DFT results

Crystal  Symmetry  Case  Theory  Remark  Result  measured
HgZn2Ge3I12  Pm  -  HSE06  -  computed least direct gap 2.21 eV; computed band gap with spin-orbit coupling 1.58 eV  -
Ca₂PF  No. 166  -  HSE06  -  computed least direct gap 1.98 eV  -
B₂BiAs  No. 115  -  HSE06  -  computed least direct gap 1.29 eV  -
ZrCs₄Te₄  No. 137  -  r²SCAN+rVV10  -  computed least direct gap 2.61 eV; computed band gap with spin-orbit coupling 2.37 eV  -
BiYRa₂O₆  No. 225  -  HSE06  -  computed least direct gap 3.58 eV; computed band gap with spin-orbit coupling 3.61 eV; computed least direct gap with spin-orbit coupling 3.61 eV  -
NaSiP3  P-421m  -  HSE06  -  computed least direct gap 1.57 eV; density 2.29 g/cm³; energy above competing phases 61 meV/atom  -
TbTlS₂  No. 166  -  HSE06  4f levels left out  computed least direct gap 3.18 eV; computed band gap with spin-orbit coupling 2.00 eV  -
Sn₂TiO₄  No. 135  -  HSE06  -  computed least direct gap 2.09 eV; density 5.38 g/cm³; energy above competing phases 34 meV/atom  optical gap 1.5 eV (roughly, the onset of the photovoltage, at an unstated temperature, by surface photovoltage spectroscopy, on a powder)
In3AlO6  R-3  -  HSE06  -  computed least direct gap 3.53 eV  -
C₁₂H₁₂CdN₄O₅S  No. 2  -  r²SCAN+rVV10  -  computed least direct gap 3.03 eV  -
In₂Ag₂TeSe₃  No. 5  -  HSE06  -  computed least direct gap 0.93 eV  -
Ga₃Li₂SbO₈  No. 166  -  HSE06  -  computed least direct gap 4.78 eV; computed band gap with spin-orbit coupling 4.72 eV; computed least direct gap with spin-orbit coupling 4.78 eV  -
RuI₂Br  No. 38  -  HSE06  -  computed least direct gap 0.88 eV; computed band gap with spin-orbit coupling 0.81 eV; computed least direct gap with spin-orbit coupling 0.81 eV  -
ThPdBaSe₃  No. 63  -  HSE06  -  computed least direct gap 1.43 eV; computed band gap with spin-orbit coupling 1.36 eV; computed least direct gap with spin-orbit coupling 1.43 eV  -
CeBa₂Br₈  No. 12  -  HSE06  -  computed least direct gap 2.19 eV; computed band gap with spin-orbit coupling 2.00 eV  -
C₁₃H₁₃NO₃S  No. 4  -  HSE06  -  computed least direct gap 4.61 eV; computed band gap with spin-orbit coupling 4.60 eV  -
Ac(CN2)I  P21/m  -  HSE06  -  computed least direct gap 3.77 eV; computed band gap with spin-orbit coupling 3.52 eV; computed least direct gap with spin-orbit coupling 3.52 eV  -
AuAg₃F₆  No. 14  -  r2SCAN  -  computed least direct gap 1.00 eV; computed band gap with spin-orbit coupling 0.98 eV  -
PuNa₂GeS₄  No. 10  -  HSE06  -  computed least direct gap 1.03 eV  -
ReCl₃  No. 166  -  HSE06  -  computed least direct gap 1.56 eV; computed band gap with spin-orbit coupling 1.47 eV; computed least direct gap with spin-orbit coupling 1.47 eV  -
Ga₄BaO₇  No. 15  -  HSE06  -  computed least direct gap 4.25 eV; computed band gap with spin-orbit coupling 4.25 eV  -
(VO)3(AsO4)2·2H2O  P-1  -  r²SCAN+U  -  computed least direct gap 1.24 eV  -
CsHSO4  P21/c  -  HSE06  -  computed least direct gap 7.38 eV; computed band gap with spin-orbit coupling 7.38 eV  -
WMgHoLiN₄  No. 82  -  HSE06  4f levels left out  computed least direct gap 3.93 eV; computed band gap with spin-orbit coupling 3.73 eV  -
Sr3(BO3)As  P63/mmc  -  HSE06  -  computed least direct gap 2.96 eV; computed band gap with spin-orbit coupling 2.77 eV  -
Ca12Al14O33  I-4  on the r2SCAN structure  r²SCAN0  -  computed least direct gap 4.03 eV  Ca12Al14O33 (I-43d): band gap 7.0 eV (stoichiometric insulating C12A7, approximate)
ScOF  P41212  -  r2SCAN  -  computed least direct gap 4.82 eV  -
CH₂HgN₅  No. 14  -  HSE06  -  computed least direct gap 4.63 eV; computed band gap with spin-orbit coupling 4.47 eV; computed least direct gap with spin-orbit coupling 4.59 eV  -
PaCsSe₃  No. 221  -  r²SCAN+rVV10  -  computed least direct gap 1.07 eV; computed band gap with spin-orbit coupling 0.74 eV  -
CrSmTeO₆  No. 163  -  HSE06  4f levels left out  computed least direct gap 4.63 eV; computed band gap with spin-orbit coupling 4.48 eV  -
BaCs₄F₆  No. 167  -  HSE06  -  computed least direct gap 7.48 eV; computed band gap with spin-orbit coupling 7.44 eV  -
Y₂SiI₂  No. 166  -  HSE06  -  computed least direct gap 0.92 eV  -